Simulation summary

orthorhombic Li2SiS3 (Cmc2_1), at 6 GPa / r2SCAN (remark: doubtful: two programs disagree under PBEsol) / b 6.473 Å [experiment: Li2SiS3 (Cmc21): a = 11.664, b = 6.735, c = 5.926 Å (300 K, powder X-ray diffraction, on the paper's own axes)]
monoclinic CsKH2S2 (Pm), +2% biaxial strain in the (100) plane / r2SCAN / b 5.448 Å / unit cell dimension c 7.148 Å / volumetric mass density 2.338 g cm⁻³ / mean NN distance 1.923 Å / shortest bond length from S to its first coordination sphere 1.345 Å / longest S–X distance (X = first-shell neighbor) 1.346 Å
orthorhombic SrAu2GeS4 (I222) / PBEsol / b 7.517 Å / volumetric mass density 6.096 g cm⁻³ / mean NN distance 2.364 Å
monoclinic Au2Ge2BiSb (Pm), -0.5% uniaxial strain along [001] / r2SCAN (remark: doubtful: the k-mesh, or the interpolation on it, may be too coarse) / b 4.039 Å / unit cell dimension c 6.713 Å
monoclinic CaV2O6 (C2/m) / r2SCAN / b 3.637 Å / unit cell dimension c 7.130 Å / volumetric mass density 3.098 g cm⁻³ / mean NN distance 1.774 Å / conventional unit cell angle β 103.5 degrees / shortest bond length from O to its first coordination sphere 1.621 Å [experiment: a = 10.063, b = 3.674, c = 7.04 Å (powder, synchrotron X-ray diffraction, on the paper's own axes)]